compound; symmetry; system; theory; atomic volume [Å3/atom]; lab value
BaSeF; Cmce, no. 64; -; r²SCAN+rVV10; 25.2; -
Au₆Ca₂Sr; Immm, no. 71; -; r²SCAN; 23.7; -
VBaKF₆; P3m1, no. 156; -; r²SCAN+U; 14.3; -
V₂Zn₃TeO₁₀; P2₁/c, no. 14; -; r²SCAN; 13.6; -
NpMn₂Na₃S₆; C2/m, no. 12; -; r²SCAN; 20.4; -
ZnSc₃N; Cmmm, no. 65; -; r²SCAN; 17.0; -
AlZn₂Ag₂; C2/c, no. 15; -; r²SCAN; 15.6; -
Sn₂Ga₃InBe₂As₈; P4̄, no. 81; -; r²SCAN; 23.2; -
Cu₇La₂Ba₄O₁₅; Cmmm, no. 65; -; r²SCAN; 13.9; -
TaPtSSe3; P3m1; -; LDA; 20.3; -
Bi₂CaHg₂Na₂; R3̄m, no. 166; -; GGA-PBEsol; 29.3; -
Tl₂Rb₂Se₂S; C2/m, no. 12; -; r²SCAN+rVV10; 34.3; -
Ir₂NiSr₂; Immm, no. 71; -; r²SCAN; 21.8; -
BiSbTe₃; C2/m, no. 12; -; PET-OMAD-S (machine-learned potential); 32.1; -
Li₃Cs₃Sb₂; R3̄m, no. 166; -; HSE; 39.9; -
gadolinium pyrogermanate; C2/m, no. 12; -; r²SCAN; 14.5; Gd2Ge2O7 (P1): volume 13.02 Å³/atom (diffraction)
FeBiSbO₆; P312, no. 149; -; r²SCAN+U; 12.5; -
InPdF₆; P1̄, no. 2; -; r²SCAN; 13.6; -
CdMgGe₂P₄; I4̄, no. 82; -; r²SCAN+rVV10; 22.0; -
Mn₂ScBC; Cmcm, no. 63; -; r²SCAN; 10.9; -
Hf₂In₃Cu₆LiO₁₂; P3̄1m, no. 162; -; r²SCAN; 13.3; -
Ga₂Ni₂Sr; Fddd, no. 70; -; r²SCAN; 18.6; -
Sc₂Sr₄C; I4₁/amd, no. 141; under 4.5 GPa pressure; PET-MAD-S 1.6 (machine-learned potential); 30.2; -
MoSi2-type Al₂Os; -; -; r²SCAN; 13.8; -